DFT (r2SCAN) gives AgZr₄Sc₅ (P4/mmm) a computed Eg of 0.00 eV. hybrid DFT (HSE06) gives a Ge vacancy in cubic spinel trigermanium tetranitride (16d site (0.5, 0.5, 0.5)) a (1+/0) donor level above the valence band of 1.43 eV, a (1+/0) donor level below the conduction band of 2.01 eV, a (0/3-) transition level above the valence band of 1.88 eV, a (0/3-) transition level below the conduction band of 1.56 eV, a (3-/4-) transition level above the valence band of 2.11 eV and a (3-/4-) transition level below the conduction band of 1.34 eV. DFT (r2SCAN) predicts that Zr4InSnN2 (P-6m2) has a volume of 17.4 Å^3/atom. DFT (PBEsol) predicts that a (001) slab of InRh₂Ta₂ (ca. 8 Å thick, in the ordered crystal's own setting) has a N(E) within ~0.2 eV of EF of 1.129 states/eV per atom. HSE06+SOC gives CB electrons in In₂CuAgSe₄ (I4̄) a largest ratio of power factor to scattering time at 300 K of 1.1 ×10¹⁰ W/(m K² s), a largest ratio of power factor to scattering time at 600 K of 3.1 ×10¹⁰ W/(m K² s) and a largest ratio of power factor to scattering time at 900 K of 5.6 ×10¹⁰ W/(m K² s). DFT (r2SCAN) predicts that RuK₂F₅ (C2/m) has an electron density-of-states effective mass of 32 m0, an effective density of states at the conduction band edge at 300 K of 4.6e+21 cm⁻³, an energy distance to the next-lowest conduction band with the same spin orientation of 0.95 eV, a hole effective mass mp* of 28 m0, a valence band DOS mass of 17 m0 and a VB effective density of states at 300 K of 1.7e+21 cm⁻³. DFT (r2SCAN) predicts that amorphous As₄₅Se₂₃Te₃₂ (remark: a learned potential made the glass) has a static dielectric constant of 17.041. hybrid DFT (HSE06) gives InAuGeSe₃ (Cmcm) a computed Eg (direct) of 0.90 eV, a computed band gap including spin-orbit coupling of 0.84 eV and a computed Eg^dir (with SOC) of 0.87 eV. SevenNet-0 (machine-learned potential) predicts that L12 Pt₃Hf (Pm3̄m) (under biaxial strain of -1.5% in the (001) plane) has a lowest Γ-point phonon frequency excluding acoustic modes (imaginary reported as negative) of 49.23 1/cm. DFT (r2SCAN) predicts that Co₆MgAs₄ (P6̄m2) has a maximum local spin magnetic moment μ_spin within a sphere of 1.03 μ_B. r2SCAN+rVV10 predicts that Pd4AuTe8 (R-3m) has a mean Bader basin volume V_Bader of Pd of 17.9 Å3, a mean Bader basin volume V_Bader of Au of 22.2 Å3 and a mean Bader basin volume V_Bader of Te of 31.4 Å3. r2SCAN+U+rVV10 predicts that CuNa₂Br₄ (C2/m) has a hull distance of 40 meV/atom and a crystallographic density Dx of 3.76 g cm⁻³. DFT (r2SCAN) gives Ga₄AgCa₅ (P4/mmm) a shear modulus of elasticity of 27.4 GPa, a Young's modulus of elasticity of 67.5 GPa, a lateral contraction ratio ν of 0.23, a crystallographic density Dx of 3.99 g cm⁻³, a bulk modulus (K) of 42.0 GPa and an A^U of 1.1. hybrid DFT (HSE06) gives the (100) surface of Ba2YTaO6 (Fm-3m) (ending in O over 2 Ba, from the bulk band edges) a CBM depth below vacuum of -0.01 eV. DFT (PBEsol) predicts that V5Sn (Cmmm) has a bulk modulus K of 182 GPa. DFT (r2SCAN) predicts that Fe3NiPt4 (Pmma) has a density of electronic states at εF of 0.46 per eV per atom. r2SCAN with HSE06's shift gives amorphous Si₀.₄₂Al₀.₄Zr₀.₁₈O₁.₈ (remark: a learned potential made the glass) a computed Tauc band gap of 5.753 eV and a n (λ = 633 nm) of 1.647. PBEsol+DMFT at 600 K gives MnLi₂Si₂O₆ (Fdd2) a fraction of states at the poorer edge of the gap from a single magnetic species in dynamical mean-field theory of 0.00 %. HSE06+D3(BJ) predicts that aluminium thiophosphate (AlPS₄) (I222) has a computed Eg of 3.61 eV. r2SCAN+rVV10 predicts that HgBiTeI (P3m1) has a computed Eg^dir (with SOC) of 0.36 eV. DFT (r2SCAN) gives Ag₂SrSi₂(110) (I4/mmm) a work function φ of 3.66 eV. r2SCAN+rVV10 predicts that Ba₄KSb₃O (I4/mcm) has a dE_g/dP of 21.4 meV/GPa, a computed volumetric deformation potential of the energy gap of -0.63 eV, a computed volume deformation potential of the minimum direct band gap of 0.01 eV and a bulk modulus (K) of 29.3 GPa. DFT (r2SCAN) gives NaPbPdF6 (P42nm) a Pd local moment of 0.63 μ_B. r2SCAN+U predicts that CrMn₂SbO₆ (R3) has a volume of 11.3 Å^3/atom. As measured, CrMn2SbO6 (P21/c) has a volume of 10.63 Å³/atom (300 K, diffraction).